Tables give the first ionization energy of antimony (Sb) as 8.61 eV.

In the gas phase, tellurium (Te) has a first ionization energy of 9.01 eV as a free atom.

The first ionization energy of iodine (I) is 10.45 eV.

For xenon (Xe), the first ionization energy is 12.13 eV.

Cesium (Cs)'s first ionization energy is 3.89 eV.

The first ionization energy of the barium (Ba) atom is 5.21 eV.

The first ionization energy of lanthanum (La) is 5.58 eV.

The first ionization energy of cerium (Ce) is 5.54 eV.

For praseodymium (Pr), the first ionization energy is 5.47 eV.

The element neodymium (Nd) has a first ionization energy of 5.53 eV.